{"compound": "Ge1 In1 Zr4", "space_group": "No. 124", "system": "substitutional cadmium on the indium site, 25% Cd-doped", "method": "DFT (r2SCAN)", "cell length a [Å]": 6.805, "unit cell dimension c [Å]": 5.551, "⟨d_NN⟩ (dopant site, 10-fold coordination) [Å]": 2.967, "volume change per atom [%]": -0.216}
{"compound": "C4H6O2S2", "space_group": "No. 2", "system": "at 3 GPa", "method": "HSE06+D3", "cell length a [Å]": 4.952, "cell length b [Å]": 5.389, "unit cell dimension c [Å]": 10.25, "crystal density [g/cm³]": 1.933, "average nearest-neighbor distance ⟨d_NN⟩ [Å]": 1.200, "min. O–1NN distance [Å]": 1.016, "experimental value": "C4H6O2S2 (P-1): a = 5.291, b = 5.784, c = 10.625 Å (single crystal, 153 K, single-crystal X-ray diffraction, on the paper's own axes)"}